{"compound": "Ga(SO4)F", "space_group": "P-1", "method": "r2SCAN", "K/G": 1.72, "v_l [km/s]": 5.62, "transverse speed of sound [km/s]": 3.21, "Debye-averaged speed of sound [km/s]": 3.57, "Debye temperature θ_D [K]": 472, "minimum lattice thermal conductivity κ_min [W/(m K)]": 1.3}
{"compound": "elemental chlorine", "space_group": "Cmce", "system": "at 1.5 gigapascals", "observed": "Cl (Cmce) at ambient pressure: volume 27.53 Å³/atom (22 K, diffraction)", "method": "PET-OMat-S+D3(BJ) (machine-learned potential)", "volume per atom [A^3/atom]": 23.6}
{"compound": "NbCo5", "space_group": "Cmmm", "method": "r2SCAN", "absorptive part of the interband relative permittivity at 0.5 eV": 51, "absorptive part of the interband relative permittivity at 0.75 eV": 47, "absorptive part of the interband relative permittivity at 1 eV": 51, "absorptive part of the interband relative permittivity at 1.25 eV": 46, "absorptive part of the interband relative permittivity at 1.5 eV": 39, "absorptive part of the interband relative permittivity at 2 eV": 38}
{"compound": "Pd₉PtZn₂", "space_group": "P4/mmm", "method": "r2SCAN", "main component V_zz of the EFG tensor at Zn [×10²¹ V/m²]": -0.08, "asymmetry parameter of the electric field gradient at Zn": 0.00, "absolute value of the nuclear quadrupole coupling constant of zinc [MHz]": 0.233, "highest nuclear quadrupole resonance frequency of zinc [MHz]": 0.070}
{"compound": "Y₅ScGa₂O₂", "space_group": "Amm2", "method": "HSEsol+SOC", "calculated energy gap [eV]": 0.00}
{"compound": "La₃IrAu", "space_group": "Cmcm", "system": "point defect Hᵢ×, 30-atom host supercell", "method": "HISS", "electronic density of states near the Fermi level (within about 0.4 eV) [states/eV per atom]": 0.682}
{"compound": "langasite Ba₃Fe₃NbSi₂O₁₄", "method": "HSE06", "calculated min. direct gap [eV]": 4.23}
{"compound": "HgGeSe", "space_group": "Pmn21", "system": "holes", "method": "r²SCAN + SOC", "remark": "The undoped crystal's own electrons and holes change the coefficient by 10 μV/K or more up to 10¹⁹ per cm³ at 600 K and up to 10²⁰ at 900 K, and the second set's often at heavier doping and lower temperature too. Those values, of which some even have their sign reversed, hang on the gap, and on giving electrons and holes the same relaxation time. r2SCAN usually makes a gap too narrow. HSE06 gives these bands a gap of 0.45 eV", "thermopower at room temperature for a doping level of 1e+18 cm⁻³ [μV K⁻¹]": 542, "thermopower at room temperature for a doping level of 1e+19 cm⁻³ [μV K⁻¹]": 345, "thermopower at room temperature for a doping level of 1e+20 cm⁻³ [μV K⁻¹]": 158, "thermopower at room temperature for a doping level of 1e+21 cm⁻³ [μV K⁻¹]": 48}
{"compound": "MgGa5O8", "space_group": "F-43m", "system": "(310) surface, ending in 2 O over MgGa3", "method": "r2SCAN", "E_vac − E_F [eV]": 3.26}
{"compound": "MgPtCuSn", "space_group": "F4̄3m", "method": "PBEsol", "lowest zone-center optical phonon frequency (negative if imaginary) [cm⁻¹]": 78.45}
{"compound": "Mg7In4Sn", "space_group": "P-3m1", "method": "r2SCAN", "DOS(E_F) [per eV per atom]": 0.39}
{"compound": "Ba₆SrZr(BO₃)₆", "space_group": "R3̄", "system": "point defect Ni_Zr", "method": "r²SCAN with HSE06 band edges", "remark": "further charges may be stable", "zero-phonon energy for electron capture at a centre of charge -1 [eV]": 3.83, "relaxation energy for electron capture in charge state -1 [eV]": 1.05, "average phonon energy for electron capture in charge state -1 [meV]": 78, "lower limit of the Huang-Rhys parameter for electron capture at q = -1": 13.4, "classical barrier height E_b for radiationless electron capture at defect charge -1 [eV]": 1.84, "emission peak energy for radiative electron capture in charge state -1 [eV]": 2.78}
{"compound": "Ta2FeNi4", "space_group": "C2/m", "method": "r2SCAN", "bulk modulus B_0 [GPa]": 218}
{"compound": "Mg₃S₂Se", "space_group": "R3m", "method": "PBEsol", "lowest zone-center optical phonon frequency (negative if imaginary) [cm⁻¹]": 56.27, "average electronic part of the relative permittivity": 4.362, "direction-averaged n(0)": 2.088, "Δn (n_e − n_o)": 0.013}
{"compound": "amorphous Ge₂₉Si₉Te₆₂", "method": "a learned potential", "mass density ρ_m [g/cc]": 5.018, "number density (ρ_N) [atoms/nm³]": 29.426, "⟨CN⟩": 2.819}
{"compound": "ScPdZnIn", "space_group": "F4̄3m", "method": "r2SCAN", "shear modulus [GPa]": 31.6, "modulus of elasticity [GPa]": 86.4, "Poisson ratio": 0.37, "D_calc [g/cc]": 7.85, "hydrostatic bulk modulus [GPa]": 108, "universal elastic anisotropy (A_U)": 5.2}
{"compound": "RbSrSb", "space_group": "P4/nmm", "method": "optB88-vdW", "C44 [GPa]": 4.48, "Poisson's ratio (Hill)": 0.308, "longitudinal sound speed in the polycrystalline material [km/s]": 2.721, "v_t (polycrystal) [km/s]": 1.433, "Debye temperature from elastic constants [K]": 133.2}
{"compound": "SnS2", "system": "sheet, +3% biaxial strain in its plane", "method": "LDA", "calculated energy gap [eV]": 1.57}
{"compound": "NaHg3F8", "space_group": "Pm-3m", "method": "r2SCAN", "saturation magnetization [T]": 0.071, "spin polarisation at the Fermi level [%]": -100}
{"compound": "amorphous La2Si2O7", "system": "interstitial Pt", "method": "HSE06", "remark": "this method missed its lab check; a learned potential made the glass", "1σ site-to-site variation in the vertical trap level above E_V, charge state change -1 to 0 [eV]": 0.59}
{"compound": "BiMg₂VO₆", "space_group": "Cmcm", "method": "HSE06", "high-frequency dielectric constant ε_∞": 3.58, "refraction index": 1.89, "birefringence": 0.144, "R (below E_g)": 0.095, "α_el [Å³ per formula unit]": 14.6}
{"compound": "CsLiInBi", "space_group": "R3m", "method": "PBEsol", "calculated direct band gap [eV]": 0.558}
{"compound": "AgScTe3", "space_group": "P21/m", "method": "r²SCAN+rVV10", "electron occupation of the 5p subshell per tellurium atom": 4.5, "mean energy of the filled tellurium 5p states measured from the Fermi level [eV]": -3.28}
{"compound": "Ba4AgTe3", "space_group": "Pmmm", "method": "r²SCAN+rVV10", "absorptive part of the interband relative permittivity at 3 eV": 6.7, "absorptive part of the interband relative permittivity at 5 eV": 5.9}